When SrAg₄Ga₂ [Cmmm] is calculated with r2SCAN meta-GGA, the width of hyperbolic range is 0.00 eV and the mean interband ε2 from 800 to 2500 nm is 29.
When 6R-TaSe₂ (at 3 GPa) is calculated with DFT-LDA, the volume is 19.3 Å³ per atom. When TaSe2 (P63/mmc) at ambient pressure is measured, the volume is 21.67 Å³/atom (diffraction).
We ran r2SCAN meta-GGA on TlCu₂Se₃ [C2/m] (temperature: 300, grain: 20) and found that its lattice thermal conductivity in its best direction at 300 K by the Boltzmann equation in r2SCAN is 0.70 W/(m K), its mean lattice thermal conductivity with one isotope of each element at 300 K by the Boltzmann equation in r2SCAN is 0.54 W/(m K), its share of the heat-carrying phonons' scattering that is by four-phonon collisions at 300 K by the Boltzmann equation in r2SCAN is 24.7 %, its free path beyond which half of the heat is carried at 300 K by the Boltzmann equation in r2SCAN is 8.6 nm, its lattice thermal conductivity along a at 300 K by the Boltzmann equation in r2SCAN is 0.62 W/(m K) and its lattice thermal conductivity along b at 300 K by the Boltzmann equation in r2SCAN is 0.70 W/(m K).
When Ca₄MnF₁₀ [R3̄m] is calculated with HSE06 hybrid DFT, the computed least direct gap is 6.45 eV.
When Mg2CdZn2O5 [Imm2] is calculated with DFT (PBEsol) (remark: without LO-TO splitting), the highest zone-center phonon is 610 cm⁻¹.
We ran r²SCAN+rVV10 on GdAlO₃ perovskite [Pnma] and found that its elastic constant C33 is 403 GPa, its elastic constant C44 is 150 GPa and its elastic constant C66 is 161 GPa.
We ran r2SCAN meta-GGA on ThPSe [P4/nmm] and found that its bulk modulus is 94 GPa.
When AuTlI₄ [C2/m] (at 2 GPa) is calculated with HSEsol, the onset of strong absorption (10 per μm) is 1.415 eV, the reflectance at 589 nm is 38.51 %, the refractive index at 589 nm is 2.545, the extinction coefficient at 589 nm is 1.997, the refractive index at 193 nm is 1.560 and the extinction coefficient at 193 nm is 1.856.